Computed values

| Crystal | Space group | Case | Functional | Remark | Result | observed |
|---|---|---|---|---|---|---|
| LaRu | P63/mmc | neutral O interstitial, 32-atom cell, from the pure elements | PBEsol | doubtful | defect formation energy -3.63 eV | - |
| SnPbScI7 | Cm | - | r2SCAN | - | mean distance from the Sc site to its 4 nearest neighbours 2.900 Å | - |
| Ni4AlSi3 | R3 | - | r2SCAN | - | bulk modulus 199 GPa | - |
| CsNa3P4O12·4H2O | Imm2 | - | r2SCAN | - | rms displacement at 298 K (O, a) 0.134 Å; rms displacement at 298 K (O, b) 0.139 Å; rms displacement at 298 K (O, c) 0.143 Å | - |
| WFe4Zn | F-43m | neutral Zn vacancy, 24-atom cell, from the pure elements | PET-OMat-S (machine-learned potential) | - | defect formation energy 2.23 eV | - |
| Rb2KAg3Bi2 | R-3m | - | r²SCAN+rVV10 | - | electrons per atom (filled shells, Bi 6s) 1.8; band centre from the valence band top (filled shells, Bi 6s) -9.93 eV; electrons per atom (filled shells, Bi 6p) 4.3; band centre from the valence band top (filled shells, Bi 6p) -1.04 eV | - |
| MgSb2 | I4_122 | (110) facet | r²SCAN+rVV10 | - | surface energy 0.54 J/m² | - |
| α-Si3N4 | - | - | HSE06 | - | calculated widest gap near the Fermi level 6.162 eV; calculated gap between filled and empty levels 6.162 eV | optical gap 5.6 eV (powder, diffuse reflectance edge) |